DFT results

Ba4Mn3TiO12 (R-3m, #166), at a temperature of 300 K by r²SCAN+U => upper cut-off frequency enclosing 50% of the integrated spectral thermal conductivity κ(ω) 62 cm^-1, upper cut-off frequency enclosing 90% of the integrated spectral thermal conductivity κ(ω) 267 cm^-1
PrCoGa2 (Cmmm, #65) by DFT (r2SCAN) (remark: 4f moments left out) => maximum on-site magnetic moment 1.37 Bohr magnetons, volume magnetization μ0M 0.00 T, spin polarization ratio at the Fermi energy (absolute value) 0.00 %, energy gain of the FM state over the most stable alternative spin configuration -76 meV per magnetic atom
Sc2Ni2Ga (C2/c) by DFT (r2SCAN) => shortest Ni–Ni distance 2.33 Å, dNN(Ni–Ga) 2.43 Å, dNN(Sc–Ni) 2.64 Å
Cu2CoI4 (I-42m) by PBEsol+SOC => largest local magnetic moment (spin contribution) 2.059 Bohr magnetons, largest single-atom μ_orb (magnitude) 0.171 Bohr magnetons
Ta6Mo5Mn (Immm, #71), (001) surface, Ta2Mo2-terminated, with Ta2MoMn beneath by DFT (r2SCAN) => outward displacement of the outermost Ta atoms relative to the slab centre -0.13 Å, outward displacement of the outermost Mo atoms relative to the slab centre -0.05 Å
Hf6GaP2 (P-62m) by DFT (r2SCAN) (remark: metallic, and in good metals electrons carry most of the heat) => B/G ratio 1.72, longitudinal wave velocity 4.66 km/s, transverse speed of sound 2.67 km/s, average acoustic velocity 2.97 km/s, T_Debye 334 K, minimum phonon thermal conductivity 0.80 W m-1 K-1
ZnIn2GeO6 (R3, #146), -2.4% [0001] uniaxial strain by GW (G0W0@r²SCAN) => theoretical VBM–CBM gap 3.4 eV
orthorhombic OsP2(001)/cubic LaAlO3(110) interface by r²SCAN+rVV10 => W_sep 1.52 J/m², shortest interfacial contact distance 1.69 Å, dipole-induced potential shift at the interface 1.44 eV
MgMn4O8 (P-1) by r²SCAN with spin–orbit coupling => magnetocrystalline anisotropy constant 1.05 MJ/m³, magnetocrystalline anisotropy (MCA) 0.24 meV per magnetic atom
ScSb3S6 (P21/m, #11) by r²SCAN+rVV10 => elastic stiffness C44 21.0 GPa, elastic stiffness C55 18.4 GPa, elastic stiffness C66 23.1 GPa, elastic stiffness C15 6.8 GPa, elastic stiffness C25 6.3 GPa, elastic stiffness C35 0.4 GPa
Ba2Si5N8 (Pmn21, #31) by DFT (r2SCAN) => Froehlich coupling parameter of the electron polaron 2.78, electron polaron binding energy Ep 197 meV, Fröhlich coupling constant α for holes 3.71, hole-polaron binding energy Eb 264 meV, mean polar LO phonon energy 67 meV
Ba3Ni2Ga9 (Immm) by DFT (r2SCAN) => electric field gradient Vzz at Ni 0.57 ×10²¹ V/m², EFG asymmetry parameter η at the Ni site 0.39, magnitude of the Ni quadrupole coupling constant 2.23 MHz, highest-frequency Ni NQR line 1.14 MHz
Co2Si (Fm-3m, #225) by DFT (r2SCAN) => average volume per atom 12 Å³/atom; vs experiment: Co2Si (Pnma): volume 10.89 Å³/atom (diffraction)
Mg6YAg4 (P-6m2, #187) by SCAN => density of states within about 0.4 eV of the Fermi energy 0.407 states/eV per atom
CaSn4Se5 (R-3m, #166), strained +1.2% in shear between [0001] and [11-20] by PET-OMAD-S (machine-learned potential) => E_strain 0.526 meV per atom, shear stress 0.532 GPa
Rb3Sm3ZrSe8 (R-3m) by r²SCAN+rVV10 => dNN(Zr–Se) 2.74 Å, dNN(Sm–Se) 2.90 Å, dNN(Rb–Se) 3.40 Å